First-principles data

Within r2SCAN+SOC, Tl2KCs3Br6 (C2/m) is found to have a spin splitting ΔEVB of 0.00 meV, a coefficient α of the SOC-induced valence-band spin splitting of 0.00 eV Å, a conduction-band spin splitting Δc of 0.00 meV and a conduction band spin splitting parameter αc of 0.00 eV Å.

Ca3P2 (C2/m) was studied in r2SCAN+rVV10, where its effective mass of electrons equals 1.60 m₀.

Within DFT-r2SCAN, AlFe2Ge (Pm-3m) is found to have a per-atom electron population of the occupied Fe(3d) states of 7.1, a DOS-weighted average of E − EF over occupied Fe 3d states of -1.99 eV, a per-atom electron population of the occupied Al(3p) states of 2.3, a DOS-weighted average of E − EF over occupied Al 3p states of -4.38 eV, a per-atom electron population of the occupied Ge(4s) states of 1.3 and a DOS-weighted average of E − EF over occupied Ge 4s states of -10.13 eV.

Electrons in Y2Cl3 (C2/m) was studied in r2SCAN+SOC (remark: The undoped crystal's own electrons and holes change the coefficient by 10 μV/K or more up to 10¹⁸ per cm³ at 600 K and up to 10¹⁹ at 900 K, and the second set's often at heavier doping and lower temperature too. Those values hang on the gap, and on giving electrons and holes the same relaxation time. r2SCAN usually makes a gap too narrow. HSE06 gives these bands a gap of 1.22 eV), where its Seebeck coefficient S at T = 300 K and doping concentration 1e+18 cm⁻³ equals -616 uV/K, its Seebeck coefficient S at T = 300 K and doping concentration 1e+19 cm⁻³ equals -419 uV/K, its Seebeck coefficient S at T = 300 K and doping concentration 1e+20 cm⁻³ equals -226 uV/K and its Seebeck coefficient S at T = 300 K and doping concentration 1e+21 cm⁻³ equals -82 uV/K.

Cd2CaCs2Te4 (C2/m) was studied in PET-OMat-S (machine-learned potential), where its modulus of rigidity (Hill average) equals 9.48 GPa, its VRH Young's modulus equals 23.96 GPa, its Poisson's ratio (Voigt–Reuss–Hill average) equals 0.264, its isotropic aggregate VP equals 2.473 km s⁻¹, its transverse sound velocity vt of the polycrystalline aggregate equals 1.400 km s⁻¹ and its Debye characteristic temperature from elastic data equals 135.9 K.

InCo2Sm(1 0 0) (Pmma) (terminated by a half-occupied layer of Co over SmCoIn) was studied in DFT-r2SCAN (remark: 4f moments left out), where its on-site magnetic moment μ of the outermost Co atoms equals 2.04 μ_B.

Within r2SCAN+rVV10, Fr2CaI2Cl2 (I4/mmm) is found to have a hull distance of 0.0 meV atom⁻¹, a density of 4.69 g cm⁻³ and a formation energy E_f calculated with spin–orbit coupling (SOC) of -2.209 eV/atom.

Within DFT-r2SCAN, AlBaSi5O2N7 (P1) is found to have a hull distance of 0.0 meV atom⁻¹, a cohesive energy of the solid of 6.04 eV/atom and a density of 3.69 g cm⁻³.

Ti3La4O12 (R-3) ((11-20) plane strained biaxially by -1.2%) was studied in DFT-HSE06, where its computed direct band gap equals 4.474 eV. When Ti3La4O12 (R-3) is measured, the optical gap is 3.9 eV (at an unstated temperature, from a diffuse-reflectance Tauc plot, on a powder).

AuCsSb2 (C2/m) was studied in r2SCAN+rVV10, where its shortest Au–Sb distance equals 2.65 Å and its shortest Cs–Au distance equals 3.58 Å.

Within DFT-r2SCAN, Y8CSe4S3 (R-3m) is found to have a shear modulus of 57.6 GPa, a modulus of elasticity in tension of 142 GPa, a Poisson ratio of 0.24, a density of 5.35 g cm⁻³, an inverse volume compressibility of 90.0 GPa and a universal anisotropic index of 0.67.

Mg on the In site in chalcopyrite AlInAs2 was studied in r2SCAN+rVV10 with HSE06 band edges, where its trap level Et − Ev (0/1-) equals 0.04 eV and its trap depth Ec − Et (0/1-) equals 1.60 eV.

a-Si0.56Zr0.23B0.21O0.947N0.632 was studied in r2SCAN+rVV10 (remark: a learned potential made the glass), where its harmonic specific heat at 100 K equals 0.202 J g⁻¹ K⁻¹, its harmonic specific heat at 150 K equals 0.329 J g⁻¹ K⁻¹, its harmonic specific heat at 200 K equals 0.439 J g⁻¹ K⁻¹, its harmonic specific heat at 250 K equals 0.532 J g⁻¹ K⁻¹, its harmonic specific heat at 300 K equals 0.610 J g⁻¹ K⁻¹ and its harmonic specific heat at 400 K equals 0.726 J g⁻¹ K⁻¹.

Within r2SCAN+rVV10 with HSE06 band edges, a Te monovacancy in ZnCd2Hg2Te5 (I-4m2) (Wyckoff 2c, x = 0, y = 0.5, z = 0.25, in the chemical potential limit that most favors the defect) (remark: further charges may be stable) is found to have a formation energy (charge +2, Fermi level at VBM) of 0.52 eV, a formation energy (charge 0, Fermi level at VBM) of 1.18 eV, a formation energy (charge -1, Fermi level at VBM) of 2.16 eV, a formation energy (charge -2, Fermi level at VBM) of 2.96 eV and a formation energy (charge -3, Fermi level at VBM) of 4.54 eV.

F on the Se site in GaMgAgSe3 (Cm) (2a site at x = 0.5, y = 0, z = 0.72, growth conditions giving the lowest defect formation energy) was studied in r2SCAN+rVV10 with HSE06 band edges, where its formation energy (charge +1, Fermi level at VBM) equals 1.16 eV and its formation energy (charge -1, Fermi level at VBM) equals 3.00 eV.

Within WC, a (110) film of GaAlGe (about 11 Å thick (on the ordered crystal's own axes), with Cd for the outermost Al) is found to have a N(E) within ~0.2 eV of EF of 0.366 states/eV per atom.

A Cu monovacancy in AlCu2BS4 (I-4) (Wyck. 2c, x/a = 0, y/b = 0.5, z/c = 0.25) was studied in DFT-HSE06, where its trap level Et − Ev (0/1-) equals 0.19 eV and its trap depth Ec − Et (0/1-) equals 2.81 eV.

Sr2ZnAl7 (P-4m2) was studied in DFT-r2SCAN, where its Sr 4d PDOS at EF (states/eV/Sr atom) equals 0.19, its Zn 3d PDOS at EF (states/eV/Zn atom) equals 0.009 and its Al 3p PDOS at EF (states/eV/Al atom) equals 0.18.

Within DFT-r2SCAN, W5V6Ta (Immm) is found to have an elastic modulus c11 of 309 GPa, an elastic modulus c12 of 192 GPa, an elastic modulus c13 of 241 GPa, an elastic modulus c22 of 361 GPa, an elastic modulus c23 of 187 GPa and an elastic modulus c33 of 308 GPa.

Within DFT-r2SCAN, Y4Ni3RuSi4 (P-4m2) is found to have an average volume per atom of 17.9 Å³ per atom.

AlCdSbS (R3m) was studied in strained cells' stresses (r2SCAN+rVV10), where its longitudinal modulus used as AMSET input equals 90 GPa.

C4H8CrO5 (C2/c) was studied in r2SCAN+U+rVV10 shifted to the HSE06 gap, where its n(0) equals 1.61, its electronic contribution to the dielectric constant equals 2.59, its real refractive index (589 nm) equals 1.63, its optical birefringence (λ → ∞) equals 0.117, its birefringence value (Δn) at λ = 589 nm equals 0.127 and its constringence equals 41.

Within DFT-r2SCAN, KAg3CdC6N6 (P312) is found to have an E_f of 0.20 eV/atom.

Within r2SCAN+rVV10, Rb2PbHgCl6 (R-3) is found to have an effective mass of electrons in the (001) plane of 0.38 m₀ and a conduction-band effective mass along c of 0.48 m₀.

SnSrLi2S4 (I-42m) was studied in r2SCAN+SOC, where its spin splitting ΔEVB equals 0.00 meV and its conduction-band spin splitting Δc equals 0.00 meV.

Within HSEsol, Al9Mg2Sr3 (Immm) is found to have a density of 2.94 g cm⁻³ and a signed distance to the hull of all other phases (positive above) of 24 meV atom⁻¹.

RbNdS2 (R-3m) was studied in r2SCAN and r2SCAN+rVV10, where its electronic contribution to the dielectric constant equals 4.54, its ionic contribution to the dielectric constant equals 7.36, its real part of the refractive index equals 2.13, its optical anisotropy Δn equals 0.253, its sub-bandgap reflectance equals 0.131 and its electronic polarizability αe equals 15.0 Å³ per formula unit.

HfCuCsSe2S (Cmcm) was studied in r2SCAN+rVV10, where its principal EFG component Vzz at the Cs site equals 9.67 ×10²¹ V/m², its EFG asymmetry parameter η at the Cs site equals 0.41, its magnitude of e²qQ/h at the Cs site equals 0.802 MHz, its Cs NQR frequency ν_NQR (highest line) equals 0.169 MHz, its principal EFG component Vzz at the Cu site equals 2.09 ×10²¹ V/m² and its EFG asymmetry parameter η at the Cu site equals 0.58.

Within DFT-r2SCAN, Tm2CaO4 (Pnma) is found to have an electronic contribution to the dielectric constant of 3.87, a lowest zone-center optical phonon frequency of 42 cm^-1, a max. Gamma-point phonon frequency (incl. LO/TO splitting) of 672 cm^-1 and a mean infrared-active phonon frequency of 74 cm^-1.

Within DFT-r2SCAN, Mn3Co2O8(0 1 0) (Pmn21) is found to have a γ_surf of 1.05 J m-2.

RhBa2O4 (I41/acd) was studied in DFT-r2SCAN, where its shear modulus equals 49.5 GPa, its modulus of elasticity in tension equals 130 GPa, its Poisson ratio equals 0.31, its density equals 6.86 g cm⁻³ and its inverse volume compressibility equals 116 GPa.

Within SevenNet-l3i5 (machine-learned potential), Al3NiTa2 (P63/mmc) is found to have a C44 of 69.10 GPa, a Poisson's ratio (Voigt–Reuss–Hill average) of 0.288, an isotropic aggregate VP of 5.238 km s⁻¹, a transverse sound velocity vt of the polycrystalline aggregate of 2.860 km s⁻¹ and a Debye characteristic temperature from elastic data of 387.0 K.